{"compound": "ordered Cd0.375Hg0.5Zn0.125Te", "space_group": "Pm", "method": "DFT-HSE06", "computed widest DOS gap near the Fermi level E_F [eV]": 0.596, "computed energy separation between the highest filled and lowest empty states [eV]": 0.596}
{"compound": "ordered In0.25Ga0.75N", "space_group": "R3m", "method": "MS1", "computed widest DOS gap near the Fermi level E_F [eV]": 0.678, "computed energy separation between the highest filled and lowest empty states [eV]": 0.678, "observed": "In0.25Ga0.75N (alloy, P63mc): band gap = 2.55 eV (film, 105 nm, 295 K, optical transmission)"}
{"compound": "Sc4In2AlN7", "space_group": "Imm2", "system": "neutral Al-on-In antisite (site 1 of 2), 28-atom cell", "method": "r²SCAN+D3(BJ)-ATM+SOC", "computed widest DOS gap near the Fermi level E_F [eV]": 1.622, "computed energy separation between the highest filled and lowest empty states [eV]": 1.622}
{"compound": "In2AlPAs2", "space_group": "P1", "system": "Sn substituting for Al (next to 4 As), 1 in 4", "method": "SCAN", "computed widest DOS gap near the Fermi level E_F [eV]": 0.462, "computed energy separation between the highest filled and lowest empty states [eV]": 0.000}
{"compound": "TiSnPt2Se8", "system": "Al(Pt) (site 1 of 2) in a sheet, 1/6 substitution", "method": "DFT-HSE06", "computed widest DOS gap near the Fermi level E_F [eV]": 1.139, "computed energy separation between the highest filled and lowest empty states [eV]": 0.000}
{"compound": "Li2ZnGeSe4", "space_group": "Pc", "system": "Br substituting for Se (site 3 of 4), 1 in 16", "method": "DFT-PBEsol", "computed widest DOS gap near the Fermi level E_F [eV]": 1.019, "computed energy separation between the highest filled and lowest empty states [eV]": 0.207, "observed": "undoped Li2ZnGeSe4 (monoclinic, Pc): band gap = 2.5 eV (approximate value)"}
{"compound": "BaMg2O3", "space_group": "Immm", "system": "Br substituting for O (6-fold site), 16.7% Br", "method": "DFT-r2SCAN", "computed widest DOS gap near the Fermi level E_F [eV]": 2.890, "computed energy separation between the highest filled and lowest empty states [eV]": 0.000}
{"compound": "bismuth orthoborate", "space_group": "P2_1/c", "method": "DFT-PBEsol", "computed widest DOS gap near the Fermi level E_F [eV]": 3.064, "computed energy separation between the highest filled and lowest empty states [eV]": 3.064}